[DFT-r2SCAN] orthorhombic Mn1 O2 [Pbcn]: ferromagnetic stabilization energy relative to the lowest competing magnetic order = -47 meV per magnetic atom
[DFT-r2SCAN] fluorite-type LuH₂ [Fm-3m], +2.25% biaxial strain in the (001) plane (remark: without LO-TO splitting): ω_max(Γ) = 1201 cm-1 [observed: unstrained LuH2 (Fm-3m): highest zone-centre phonon 1200 cm⁻¹ (powder, Raman spectroscopy)]